First-principles data

compound & symmetry & case & theory & remark & result & experiment \\
\hline
Pt$_3$AuO$_6$ & Cmmm & - & r²SCAN & - & bandgap calculated with spin–orbit coupling (SOC) 0.00 eV & - \\
CdSb-type ZnAs & - & - & LAK & - & V/N 21 Å³ per atom & volume 19.49 Å³/atom (300 K, diffraction) \\
Ni$_3$RuAl$_4$ & P4/mmm & - & r²SCAN & - & enthalpy of formation -0.7 eV/atom & - \\
Cu2MgSiSe2S2 & Fmm2 & - & r²SCAN & - & single-crystal elastic constant C44 38.1 GPa; single-crystal elastic constant C55 40.7 GPa; single-crystal elastic constant C66 18.3 GPa & - \\
AuCuNNi$_{2}$ & P4/mmm, tetragonal & - & PBEsol & - & min. optical phonon freq. at Γ (imag. as negative) 126.2 cm⁻¹; ρ$_{ph}$(300 K) in the ab plane 33.56 μΩ-cm; phonon resistivity ρ$_{ph}$ parallel to c at T = 300 K 77.94 μΩ-cm; electron-phonon interaction constant lambda 0.605; 300 K electron mean free path 6.871 nm & - \\
TbTiSi & P4/nmm & double counting: fixed, bands: pbesol, kelvin: 600 & PBEsol+DMFT at 600 K with a fixed double counting, paramagnetic & 4f levels left out; 4f moments left out & band gap of the paramagnetic state from DMFT 0.0 eV; m*/m$_{DFT}$ from DMFT 1.22; γ per formula unit (DMFT) 11.6 mJ/(mol K²); largest long-lived local moment along one axis in paramagnetic DMFT 0.35 μ_B; largest instantaneous local magnetic moment along one axis from DMFT 1.66 μ_B & - \\
As$_2$Se$_3$ & P-1 & P$_{\mathrm{Se}}$, 2i site at (0.23, 0.38, 0.24) & r²SCAN+rVV10 with HSE06 band edges & - & zero-phonon energy for electron capture at a centre of charge 0 1.05 eV; d$_{FC}$ (electron capture, initial charge state 0) 0.41 eV; mean phonon energy of the q → q − 1 electron-capture transition with q = 0 15 meV; lower-bound Huang-Rhys factor for capture of an electron by the defect with charge 0 27.7; classical electron capture barrier for charge state 0 0.25 eV; vertical emission energy for radiative electron capture by the 0 state 0.64 eV & - \\
Ba$_2$NdSbO$_6$ & R-3 & V$_{\mathrm{Sb}}$ & r²SCAN with HSE06 band edges & further charges may be stable; 4f levels left out & (3+/+) level relative to the valence band maximum 1.67 eV; (3+/+) level's depth below the conduction band minimum 4.06 eV; (+/−) level relative to the valence band maximum 2.05 eV; (+/−) level's depth below the conduction band minimum 3.67 eV; (−/3−) level relative to the valence band maximum 2.48 eV; (−/3−) level's depth below the conduction band minimum 3.24 eV & - \\
Pt$_2$InSb & P-6m2 & - & r²SCAN & - & Sb 5s PDOS per atom integrated over occupied states 1.7; mean energy of the filled antimony 5s states measured from the Fermi level -9.77 eV; Sb 5p PDOS per atom integrated over occupied states 3.1; mean energy of the filled antimony 5p states measured from the Fermi level -4.12 eV & - \\
Cs$_2$LiNbS$_4$ & P-1 & V$_{\mathrm{Nb}}$[0], under niobium-rich conditions & r²SCAN+rVV10 & ends as S on Nb's site beside a vacancy of S & ΔE$_f$ 6.0 eV & - \\
WMoSSe3 & Pm & +1.6% uniaxial strain along [010], other dimensions held & rev-vdW-DF2 & - & harmonic mean of the directional hole effective masses 0.892 m0; E$_{strain}$ 2.802 meV/atom; stress along the uniaxial loading direction (positive for tension) 2.917 GPa & - \\
In$_{0.375}$Al$_{0.625}$As/AlAs$_{0.625}$Sb$_{0.375}$ on GaAs$_{0.6875}$Sb$_{0.3125}$(001) & - & - & HSE06 with spin–orbit coupling & - & conduction-band offset (AlAs$_{0.625}$Sb$_{0.375}$ minus In$_{0.375}$Al$_{0.625}$As) 0.059 eV; valence-band offset (In$_{0.375}$Al$_{0.625}$As minus AlAs$_{0.625}$Sb$_{0.375}$) -0.296 eV; calculated bandgap of In$_{0.375}$Al$_{0.625}$As 1.741 eV; calculated bandgap of AlAs$_{0.625}$Sb$_{0.375}$ 1.504 eV & - \\
RbTlIn2Cl4 & P2/m & +1.2% biaxial strain in the (010) plane & r²SCAN & - & min. optical phonon freq. at Γ (imag. as negative) -60.44 cm⁻¹; average high-frequency dielectric constant 3.790; isotropically averaged refractive index n(λ → ∞) 1.947 & - \\
CrNi$_2$B$_4$ & Immm & - & r²SCAN & - & g(E$_F$) 0.33 per eV per atom & - \\
Pd$_2$Si$_3$ & P6$_3$/mmc & - & r²SCAN & - & R at λ = 450 nm 46 %; R at λ = 550 nm 44 %; R at λ = 633 nm 49 %; R at λ = 650 nm 49 % & - \\
Be2SnGeP4 & I-4 & at 300 K & r²SCAN & - & 100 × F$_{cubic}$/F$_{harmonic}$ at classical thermal displacements 15; percentage share of four-phonon interactions in the scattering of heat-conducting phonons 5; off-diagonal contribution to lattice thermal conductivity in percent 0.00 & - \\
AgBiSeS & P6$_3$mc & - & r²SCAN+rVV10 and r²SCAN & - & conduction-band Fröhlich electron–phonon coupling constant 0.689; binding energy of the electron polaron 14 meV; hole Fröhlich coupling constant 1.62; polaronic binding energy of a hole 36 meV & - \\
Sr$_3$Pd$_2$Pt$_7$ & R-3m & - & r²SCAN & - & interband ε$_2$ at 3 eV 9.2; interband ε$_2$ at 5 eV 4.8 & - \\
KLi$_2$Sb & Fm-3m & - & HSE12 & - & calculated minimum vertical band gap 2.598 eV; harmonic mean of the directional hole effective masses 0.252 m0; polycrystalline shear modulus in the Voigt-Reuss-Hill approximation 13.60 GPa; Young's modulus (Voigt–Reuss–Hill average) 35.01 GPa; elastic constant C$_{11}$ 61.57 GPa; elastic constant C$_{12}$ 10.30 GPa & - \\
film of tetragonal GeO$_2$(110) on LaN(100), coincidence cell 2 & - & - & r²SCAN+rVV10 with HSE06 band edges & - & valence-band offset (GeO$_2$ minus LaN) -2.97 eV; conduction-band offset (GeO$_2$ minus LaN) 0.138 eV & - \\
FrRb$_2$SbTe$_4$ & I-42m & - & PBEsol & - & electron effective mass 0.46 m0 & - \\
Cs$_2$VI$_3$F & Immm & uniaxial strain ∥ [010]: +3% & r²SCAN & - & V/N 38 Å³ per atom & - \\
a-Sc$_{0.8}$B$_{0.2}$O$_{1.5}$–4H-SiC interface & - & - & r²SCAN with hybrid band edges & a learned potential made the glass & VBO (barrier for holes from 4H-SiC into Sc$_{0.8}$B$_{0.2}$O$_{1.5}$) 2.213 eV & - \\
Ba$_3$SnS$_4$ & Pmm2 & pressurized to 2 GPa & PBEsol+D3(BJ) & - & calculated band gap 0.9 eV & - \\
SrMgAl & Imma & - & r²SCAN & - & single-crystal elastic constant C11 72.1 GPa; single-crystal elastic constant C12 13.1 GPa; single-crystal elastic constant C13 22.6 GPa; single-crystal elastic constant C22 77.6 GPa; single-crystal elastic constant C23 22.5 GPa; single-crystal elastic constant C33 69.0 GPa & - \\
Cd$_2$Mn$_3$O$_8$ & C2/m & - & HSE06 & - & calculated minimum direct energy gap 3.04 eV & - \\
Cs3Rb2I5 & C2/m & - & r²SCAN shifted to the HSE06 gap with spin–orbit coupling & - & refractive index in the long-wavelength limit 1.70; high-frequency dielectric constant 2.89; real refractive index (589 nm) 1.74; long-wavelength Δn 0.001; optical birefringence at 589 nm 0.002; V-number 26 & - \\
Gd(SO4)Cl & P21/c & at 300 K & r²SCAN & - & frequency at which the normalised accumulated lattice thermal conductivity for 100 nm crystallites reaches 90% 200 cm⁻¹ & - \\
La2Cr2C3 & C2/m & - & r²SCAN & - & single-crystal elastic constant C46 13.0 GPa & - \\
CaCrNiP$_2$ & I-4m2 & - & r²SCAN & - & local magnetic moment on Cr 2.16 μ_B; local magnetic moment on Ni -0.36 μ_B; local magnetic moment on P -0.10 μ_B & - \\
BaZn$_2$Al$_2$ & I4/mmm & (101) slab, Zn-terminated, with Al beneath & r²SCAN & - & surface energy 0.9 J/m² & - \\
Y$_3$PtGa$_3$Ge$_2$ & P-62m & - & r²SCAN & - & single-crystal elastic constant C11 112 GPa; single-crystal elastic constant C12 83.5 GPa; single-crystal elastic constant C13 61.1 GPa; single-crystal elastic constant C33 187 GPa; single-crystal elastic constant C44 71.3 GPa & - \\